DFT results

Ra2SrPuO6 (P21/c) was studied in DFT (r2SCAN), where its V/N equals 18 Å3/atom.
ordered Sr₀.₅Ca₀.₅ScSbO (Pmm2, orthorhombic) was studied in N12, where its V/N equals 24 Å3/atom.
MnCoNiAu6 (Cm) was studied in DFT-PBEsol, where its V/N equals 15 Å3/atom.
the La-Ir-Al compound LaIrAl₆ (P4/mmm, tetragonal) was studied in vdW-DF2, where its V/N equals 21 Å3/atom.
Within hybrid DFT (HSE06), Nb₃Mo₂CrC₂N₄ (Cm, monoclinic) is found to have a V/N of 10 Å3/atom.
Within HSEsol+SOC, Ti3C2N (P-3m1) is found to have a V/N of 10 Å3/atom.
In the lab, GdScO3 (Pnma) shows a volume of 12.47 Å³/atom (diffraction). GdScO3 (Pnma) was studied in rVV10, where its V/N equals 13 Å3/atom.
MgMn₃O₄ (magnesium manganese oxide) (P4̄3m, cubic) was studied in r2SCAN+U, where its V/N equals 13 Å3/atom.